monoclinic Au₂IrRuLa₆ (P2₁/c) by r2SCAN meta-GGA => volume 30.6 Å³ per atom
trigonal LuBaIO₆ (P312) by r2SCAN meta-GGA => volume 16.5 Å³ per atom
trigonal BaGe₂ (P3̄m1) by r2SCAN meta-GGA => volume 27.9 Å³ per atom [observed: BaGe2 (I41/amd): volume = 27.93 Å³/atom (diffraction)]
GaAl3N3As (Cm), at 8 GPa by r2SCAN meta-GGA => volume 12.6 Å³ per atom
orthorhombic ZrEr₃N₄ (Cmmm) by r2SCAN meta-GGA => volume 13.3 Å³ per atom
tetragonal Pt₂PdSc₃ (P4/mmm) by r2SCAN meta-GGA => volume 17.8 Å³ per atom
CoNi5 (P2/m) by MEAM (force field) => volume 11.0 Å³ per atom
trigonal Ag₂RbSbS₄ (P3₂21) by r2SCAN meta-GGA => volume 26.9 Å³ per atom [observed: volume = 26.49 Å³/atom (diffraction)]
trigonal Hg₅MgSe₄Te₂ (P3m1), (0001) in-plane biaxial strain of -2% by DFT (PBEsol) => volume 29.6 Å³ per atom
tetragonal AuPt₅ (P4/mmm), (001) in-plane biaxial strain of +1.2% by BEEF-vdW => volume 16.4 Å³ per atom
trigonal YSiTe₃ (P3̄1m) by r2SCAN+rVV10 => volume 33.2 Å³ per atom
rhombohedral AlRh₃Ce₂ (R3̄m) by r2SCAN meta-GGA (remark: doubtful: a missing or small moment may come from starting with too little spin, or none) => volume 17.9 Å³ per atom
trigonal TiBr₂ (P3̄m1) by r2SCAN0 => volume 28.6 Å³ per atom
WAlO4 (P21/c) by DFT (PBEsol) => volume 10.1 Å³ per atom [observed: WAlO4 (C2/m): volume = 9.78 Å³/atom (diffraction)]
monoclinic W₇PtF₄₈ (Pm) by r2SCAN+rVV10 => volume 13.5 Å³ per atom
monoclinic AgBSe₂ (C2/c) by DFT (PBEsol) => volume 20.7 Å³ per atom